First-principles data

Task: estimate the r²SCAN+U result for NaCuCrCl6 in No. 5.
Answer: E_f -1.3 eV/atom

Q: What does DFT (r2SCAN) give for MgAl in No. 88?
A: The E_f is 0.0 eV/atom.

Task: estimate the PBEsol+D3 result for BiAs7O12 in No. 1 (remark: doubtful: it includes the strain energy of another functional's geometry).
Answer: E_f -1.0 eV/atom

Q: What does DFT (r2SCAN) give for AgCuAlInS4 in No. 82?
A: The E_f is -0.8 eV/atom.

Q: What does DFT (r2SCAN) give for W3Ni in Pm-3n?
A: The E_f is 0.2 eV/atom.

Task: estimate the DFT-PBEsol result for YCoGeSi in No. 63.
Answer: E_f -0.8 eV/atom

Task: estimate the DFT (r2SCAN) result for YV6Ge6 in No. 191.
Answer: E_f -0.5 eV/atom

Task: estimate the SOGGA result for Pb2Zn2S3Te in No. 160.
Answer: E_f -0.4 eV/atom

Q: What does TM give for Ba2IrNiO6 in No. 225 (remark: doubtful: it includes the strain energy of another functional's geometry)?
A: The E_f is -1.8 eV/atom.

Measurements on CrB2 (P6/mmm) find a formation enthalpy of -119 kJ/mol (at 298 K, by solute-solvent drop calorimetry).
Task: estimate the DFT (r2SCAN) result for CrB2 in No. 166.
Answer: E_f -0.3 eV/atom

Task: estimate the r²SCAN+rVV10 result for ZrTeSe4 in No. 10.
Answer: E_f -0.8 eV/atom

Task: estimate the r²SCAN+U result for BiMnO4 in No. 63.
Answer: E_f -1.4 eV/atom